With r2SCAN+U, we obtain for Ba3Fe2TiO8 (space group Ama2, orthorhombic) an electron density-of-states effective mass of 1.5 m₀, a CB effective density of states at 300 K of 4.5e+19 cm^-3, a splitting between the lowest CB and the next like-spin CB of 0.00 eV, a hole effective mass mp* of 5.1 m₀, a mdh* of 8.7 m₀ and an effective density of states in the valence band at 300 K of 6.4e+20 cm^-3.

With r2SCAN, Reuss's bound at 300 K, we obtain for Mo3Si4 (space group I4/mmm, tetragonal) a r2SCAN Reuss-averaged bulk modulus at 300 K of 218.4 GPa.

Calculations on Ru2TaVO8 (space group Imm2) (+1.2% biaxial strain in the (010) plane) with DFT-PBEsol yield a volume per atom of 11 Å³ per atom.

With r2SCAN+rVV10, we obtain for Ag2HgSiTeSe3 (space group Cm) a shear elastic modulus of 12.6 GPa, a Young modulus of 34.2 GPa, a Poisson's ratio ν of 0.35, a ρ of 6.36 g/cm3, a K of 37.2 GPa and a universal anisotropy factor AU of 0.87.

Calculations on HfZr2TiN4 (space group Pmmm, orthorhombic) with PBEsol+DMFT yield a calculated band gap Eg of 0.0 eV.

Calculations on Y2Cu2Au (space group C2/m, monoclinic) with DFT-r2SCAN yield an Y 4d orbital occupancy per atom of 2.1, a centre of gravity of the occupied Y 4d states with respect to the Fermi energy of -2.21 eV, a Cu 3d orbital occupancy per atom of 9.7, a centre of gravity of the occupied Cu 3d states with respect to the Fermi energy of -3.13 eV, an Au 5d orbital occupancy per atom of 9.6 and a centre of gravity of the occupied Au 5d states with respect to the Fermi energy of -5.48 eV.

With DFT-r2SCAN, we obtain for Mg2SnSiAs4 (space group I-4, tetragonal) a n (E ⊥ c) of 2.995 and a refractive index for light polarized along the c axis of 3.100.

Calculations on LaY2Cd (space group Pmm2) (on the lattice of LaY2In) with HISS+SOC yield a calculated band gap Eg of 0.0 eV.

With DFT-HSE06, we obtain for CuAgBi2O4 (space group C2/m, monoclinic) a calculated band gap Eg of 2.4 eV.

With DFT-r2SCAN, we obtain for Fe4IrGa (space group P4/mmm, tetragonal) an ε″ (interband, 3 eV) of 16 and an ε″ (interband, 5 eV) of 7.0.

Calculations on LaPd5In2 (space group Immm) with DFT-r2SCAN yield a small-sphere absorption in water over the 400–700 nm range of 17 μm²/μm³ and a small-sphere absorption in water over the 700–1350 nm range of 5.8 μm²/μm³.

With DFT-PBEsol, we obtain for AlB2-type ZrB2 (space group P6/mmm, hexagonal) ((10-10) in-plane biaxial strain of +0.5%) a lowest ω_opt(Γ) (< 0 if imaginary) of 452.4 cm⁻¹.

Calculations on PtGe2 (space group Cmce, orthorhombic) with DFT-r2SCAN yield a smallest germanium–germanium separation d_min of 2.52 Å and a nearest-neighbour bond length d(Pt–Ge) of 2.60 Å.

Calculations on TlCdPaBr6 (space group P-31c, trigonal) with r2SCAN+rVV10 yield an E_form of -1.2 eV per atom.

Calculations on C16H12Cl4N2O2 (space group C2/c, monoclinic) with DFT-HSE06 yield a calculated band gap Eg of 2.5 eV.

Calculations on La3Sb2S (space group P-3m1, trigonal) with DFT (LDA) yield an E_form of -1.6 eV per atom.

With r2SCAN with HSE06 band edges, we obtain for Mo2C on top of GaP (110) (remark: this method failed a lab check: a barrier's change between two contacts on one III–V crystal; this method failed a lab check: a barrier's change between two nitrides or other such compounds on Si or Ge) an n-type SBH of 1.13 eV and a p-type SBH of 1.10 eV.

With PET-OMat-S (machine-learned potential), we obtain for KH2N (space group Cm, monoclinic) a volume per atom of 14 Å³ per atom. As measured, KH2N (P21/m) has a volume of 13.86 Å³/atom (diffraction).

With r2SCAN+rVV10, we obtain for Cs4U3PuS8 (space group R-3m) a Pu 5f orbital occupancy per atom of 5.4, a centre of gravity of the occupied Pu 5f states with respect to the Fermi energy of -1.09 eV, a S 3p orbital occupancy per atom of 4.7 and a centre of gravity of the occupied S 3p states with respect to the Fermi energy of -3.77 eV.

Calculations on VW2CN2 (space group C2, monoclinic) with PET-OMAD-S (machine-learned potential) yield a G_VRH of 219.6 GPa, a VRH-averaged elastic modulus E of 546.8 GPa, a ν_VRH of 0.245, a longitudinal sound velocity vl (polycrystalline) of 7.018 km/s, a polycrystalline transverse sound velocity of 4.080 km/s and a Debye temperature ΘD from the average sound velocity of 633.6 K.

With DFT-r2SCAN, we obtain for C11b Cr2Al (space group I4/mmm) (at 6 GPa) a volume per atom of 12 Å³ per atom.

With DFT-r2SCAN, we obtain for Mg3Ir2Ga7 (space group C2/c, monoclinic) a volume per atom of 17 Å³ per atom.

Calculations on HgBrI (space group Cmc2_1, orthorhombic) (P = 4 GPa) with HSE06+D3 yield a lattice constant a of 4.065 Å, a b-axis length of 7.044 Å, a c-axis length of 12.23 Å, a ρ of 7.727 g/cm3, a mean nearest-neighbour distance of 2.854 Å and a shortest I nearest-neighbour distance of 2.917 Å.

With DFT-r2SCAN, we obtain for LaC6N9 (space group Cmcm, orthorhombic) a stiffness coefficient c11 of 128 GPa, a stiffness coefficient c12 of 29.8 GPa, a stiffness coefficient c13 of 33.0 GPa, a stiffness coefficient c22 of 37.9 GPa, a stiffness coefficient c23 of 8.4 GPa and a stiffness coefficient c33 of 33.1 GPa.